In experiments on Pt3Fe (Pm-3m), the formation enthalpy is -82.78 kJ/mol, or -0.2145 eV/atom (high-temperature direct synthesis calorimetry). In experiments on Pt3Fe (isoferroplatinum, Pm-3m), the density is 18.42 g/cm³ (calculated from X-ray cell). Within r2SCAN, Pt3Fe [#47] is found to have an energy above the hull (EAH) of 73 meV per atom, a cohesive energy E_c of 5.65 eV/atom, a N(E_F) of 0.73 per eV per atom, an unrenormalized Sommerfeld coefficient γ_0 of 6.88 mJ/(mol K²), a density ρ of 18.1 g/cm^3 and a ΔH_f (incl. SOC) of -0.209 eV/atom.
Tl2Li3 [#166] was studied in r2SCAN, where its energy above the hull (EAH) equals 0.0 meV per atom, its cohesive energy E_c equals 2.05 eV/atom, its N(E_F) equals 0.22 per eV per atom, its unrenormalized Sommerfeld coefficient γ_0 equals 2.65 mJ/(mol K²), its density ρ equals 7.26 g/cm^3 and its ΔH_f (incl. SOC) equals -0.306 eV/atom.
Within r2SCAN, Cu2Pd5Ta [#139] is found to have an energy above the hull (EAH) of 0.0 meV per atom, a cohesive energy E_c of 4.85 eV/atom, a N(E_F) of 0.31 per eV per atom, an unrenormalized Sommerfeld coefficient γ_0 of 5.92 mJ/(mol K²), a density ρ of 12.25 g/cm^3 and a ΔH_f (incl. SOC) of -0.317 eV/atom.
NiVAs2 [#62] was studied in r2SCAN, where its energy above the hull (EAH) equals 68 meV per atom, its cohesive energy E_c equals 4.18 eV/atom, its N(E_F) equals 0.41 per eV per atom, its unrenormalized Sommerfeld coefficient γ_0 equals 3.88 mJ/(mol K²) and its density ρ equals 7.65 g/cm^3.
Zn15Pd [#187] was studied in r2SCAN, where its energy above the hull (EAH) equals 1 meV per atom, its cohesive energy E_c equals 1.74 eV/atom, its N(E_F) equals 0.15 per eV per atom, its unrenormalized Sommerfeld coefficient γ_0 equals 5.8 mJ/(mol K²) and its density ρ equals 8.08 g/cm^3.
In2PtCoLa6 [#2] was studied in r2SCAN, where its energy above the hull (EAH) equals 98 meV per atom, its cohesive energy E_c equals 4.37 eV/atom, its N(E_F) equals 0.74 per eV per atom, its unrenormalized Sommerfeld coefficient γ_0 equals 17.4 mJ/(mol K²), its density ρ equals 6.68 g/cm^3 and its ΔH_f (incl. SOC) equals -0.481 eV/atom.
Within r2SCAN, Al2Ag2Ba [#139] is found to have an energy above the hull (EAH) of 88 meV per atom, a cohesive energy E_c of 3.21 eV/atom, a N(E_F) of 0.53 per eV per atom, an unrenormalized Sommerfeld coefficient γ_0 of 6.25 mJ/(mol K²) and a density ρ of 5.65 g/cm^3.
Fe4RhPd5 [C2/m] was studied in r2SCAN, where its energy above the hull (EAH) equals 53 meV per atom, its cohesive energy E_c equals 4.58 eV/atom, its N(E_F) equals 0.80 per eV per atom, its unrenormalized Sommerfeld coefficient γ_0 equals 18.9 mJ/(mol K²) and its density ρ equals 10.23 g/cm^3.
Within r2SCAN, zircon-type CrEuO4 is found to have an energy above the hull (EAH) of 0.0 meV per atom, a cohesive energy E_c of 5.46 eV/atom, a N(E_F) of 0.58 per eV per atom, an unrenormalized Sommerfeld coefficient γ_0 of 8.22 mJ/(mol K²) and a density ρ of 5.20 g/cm^3.
BiSc8Sb5 [#82] was studied in r2SCAN, where its energy above the hull (EAH) equals 25 meV per atom, its cohesive energy E_c equals 4.35 eV/atom, its N(E_F) equals 0.33 per eV per atom, its unrenormalized Sommerfeld coefficient γ_0 equals 10.9 mJ/(mol K²), its density ρ equals 5.84 g/cm^3 and its ΔH_f (incl. SOC) equals -0.969 eV/atom.
Within r2SCAN, Au3Y2La3 [#71] is found to have an energy above the hull (EAH) of 92 meV per atom, a cohesive energy E_c of 4.42 eV/atom, a N(E_F) of 0.85 per eV per atom, an unrenormalized Sommerfeld coefficient γ_0 of 16.00 mJ/(mol K²), a density ρ of 8.69 g/cm^3 and a ΔH_f (incl. SOC) of -0.652 eV/atom.
Within r2SCAN, InAu4Ge [#12] is found to have an energy above the hull (EAH) of 69 meV per atom, a cohesive energy E_c of 3.35 eV/atom, a N(E_F) of 0.28 per eV per atom, an unrenormalized Sommerfeld coefficient γ_0 of 4.02 mJ/(mol K²), a density ρ of 13.41 g/cm^3 and a ΔH_f (incl. SOC) of -0.027 eV/atom.